Simulation summary

## monoclinic Ta3LuO9 [P21/m], (10-1) surface, outermost layer 2 O, subsurface Lu and O
r2SCAN results
computed band gap energy at the crystal face: 3.57 eV

## Ti8N5 [P-4m2]
r2SCAN results
shear modulus G: 105 GPa
elastic modulus (E): 271 GPa

## orthorhombic IrNiY6 [Pmc21], recoil-free γ-ray resonance absorption by iridium-193
r2SCAN results
iridium isomer shift referenced to metallic iridium: 2.71 mm/s

## Zr2Mo3Si4 [P21/c], neutral Zr vacancy, 36-atom cell
HSE03 results
density of states within about 0.4 eV of the Fermi energy: 0.447 states/eV per atom

## trigonal Ga2ZnAu2Y [P-3m1]
r2SCAN results
Fermi-level density of states: 0.43 per eV per atom

## cubic Zn3Ni12Hf [Im-3m]
r2SCAN results
crystal density: 9.81 g cm⁻³
formation energy ΔE_cp relative to the most competing phases: 24 meV per atom
cohesive energy: 4.36 eV per atom
electronic DOS g(E_F): 0.54 per eV per atom

## cubic PtPdSr2 [Fm-3m]
r2SCAN results
average volume per atom: 24.8 Å3/atom

## CuAgZn [Imm2]
r2SCAN results
real permittivity ε′ at 633 nm: -19
ε_2 at 633 nm: 3.3

## monoclinic Be2Si2As3P [C2]
HSE06 results
ε_∞: 9.11
optical refractive index: 3.02
refractive index anisotropy (Δn): 0.029
optical reflectivity at photon energies below E_g: 0.252
electronic polarisability: 25.6 Å³ per formula unit

## antifluorite sodium selenide, Cu_{i}
r²SCAN+rVV10 with HSE06 band edges results
remark: further charges may be stable
(+/2+) CTL above the VBM: 0.49 eV
(+/2+) CTL below the CBM: 2.55 eV

## AgSbO3 [Fd-3m]
RPBE results
lattice parameter along the a axis: 10.541 Å
experimental value: a = 10.27 Å (powder X-ray diffraction)

## rhombohedral HgBaF6 [R-3m]
r²SCAN shifted to the HSE06 gap results
zero-frequency electronic refractive index: 2.07
ε_∞: 4.29
refractive index at 589 nm: 2.57
optical birefringence (λ → ∞): 0.334
birefringence at 589 nm: 0.631
direct absorption onset at α = 1 μm⁻¹: 2.49 eV

## stannite ZnAg2GeS4
PBEsol results
m_e*: 0.11 m_0

## NaNiPu2S4 [Cmcm]
r2SCAN results
occupied S 3p band centre relative to E_F: -3.63 eV

## rhombohedral CrGa3Mg2S8 [R-3m]
r2SCAN results
average volume of magnesium atoms by Bader partitioning: 6.4 Å^3
average volume of gallium atoms by Bader partitioning: 10.4 Å^3
average volume of chromium atoms by Bader partitioning: 9.9 Å^3
average volume of sulfur atoms by Bader partitioning: 27.1 Å^3

## monoclinic gallium metaphosphate (GaP3O9) [P21/c]
r2SCAN results
static dielectric constant: 4.6